{"compound": "antifluorite Li2S", "space_group": "Fm-3m", "system": "+3% biaxial strain in the (110) plane", "experiment": "unstrained Li2S (Fm-3m): volume = 15.62 Å³/atom (diffraction)", "method": "GGA-PBEsol", "remark": "doubtful", "volume [Å^3/atom]": 16}
{"compound": "NaNCO", "space_group": "R3m", "experiment": "volume = 13.93 Å³/atom (diffraction)", "method": "r²SCAN", "volume [Å^3/atom]": 14}
{"compound": "Ir10Pd4P5", "space_group": "P4/mmm", "system": "no spin", "method": "r²SCAN", "volume [Å^3/atom]": 14}
{"compound": "TaMo", "space_group": "P4/nmm", "method": "EAM (force field)", "volume [Å^3/atom]": 17}
{"compound": "Ba(N3)F", "space_group": "P63/mmc", "method": "r²SCAN", "volume [Å^3/atom]": 20}
{"compound": "InSbBr6", "space_group": "C2", "method": "optB86b-vdW", "volume [Å^3/atom]": 33}
{"compound": "ZrTi3N4", "space_group": "P4/mmm", "method": "PET-MAD-S 1.6 (machine-learned potential)", "volume [Å^3/atom]": 10}
{"compound": "Zr5Bi3", "space_group": "P63/mcm", "method": "GGA-PBE", "volume [Å^3/atom]": 24}
{"compound": "WTe", "space_group": "P63/m", "method": "r2SCAN+rVV10", "volume [Å^3/atom]": 27}
{"compound": "Ba3LuSb2O9", "space_group": "Immm", "method": "PBE0", "volume [Å^3/atom]": 15}
{"compound": "hexagonal WC", "space_group": "P-6m2", "system": "at 2.5 GPa", "experiment": "WC (P-6m2) at ambient pressure: volume = 10.32 Å³/atom (diffraction)", "method": "GGA-PBEsol", "volume [Å^3/atom]": 10}
{"compound": "zinc-blende BeSe", "system": "at 5 GPa", "method": "LDA", "volume [Å^3/atom]": 16}
{"compound": "Be(OH)2", "space_group": "C2", "experiment": "Be(OH)2 (P212121): volume = 7.38 Å³/atom (diffraction)", "method": "r2SCAN+rVV10", "volume [Å^3/atom]": 7}
{"compound": "Li3Cr2O5", "space_group": "P-1", "method": "r2SCAN+U", "volume [Å^3/atom]": 9}
{"compound": "Y3Sc3ReTe2", "space_group": "P-62m", "method": "r²SCAN", "volume [Å^3/atom]": 25}
{"compound": "CaY2Te4", "space_group": "P2/m", "method": "r2SCAN+rVV10", "volume [Å^3/atom]": 34}